Calculations on D019 Fe3Ga (+2% [0001] uniaxial strain, lateral dimensions fixed) with PBEsol+DMFT yield an electronic heat capacity coefficient γ of 86.92 mJ/(mol K²). With PBEsol+DMFT, we obtain for cubic CsRbV2As4 (space group F-43m) an electronic heat capacity coefficient γ of 10.360 mJ/(mol K²). Calculations on orthorhombic NbTa3B4 (space group Pmm2) with PBEsol+DMFT yield an electronic heat capacity coefficient γ of 3.992 mJ/(mol K²). With PBEsol+DMFT, we obtain for monoclinic molybdenum diselenide (MoSe2) (space group C2/m) (at a pressure of 2 GPa) an electronic heat capacity coefficient γ of 1.647 mJ/(mol K²). Calculations on C49 TiSi2 (space group Cmcm) (+3% uniaxial strain along [001]) with PBEsol+DMFT yield an electronic heat capacity coefficient γ of 2.097 mJ/(mol K²). In the lab, TiSi2 (Fddd) shows a Sommerfeld coefficient of 3.36 mJ/(mol K²) (from 1.6 to 22 K, from the heat capacity, on a single crystal). Calculations on TiW3 (space group Immm) with PBEsol+DMFT yield an electronic heat capacity coefficient γ of 7.744 mJ/(mol K²). With PBEsol+DMFT, we obtain for a (001)-oriented orthorhombic FeRh2Al8 surface (space group Immm) (10.7 Å thick film) (remark: not the ground state) an electronic heat capacity coefficient γ of 19.62 mJ/(mol K²). Calculations on tetragonal Mg2ZrTi (space group P4mm) with PBEsol+DMFT yield an electronic heat capacity coefficient γ of 7.744 mJ/(mol K²).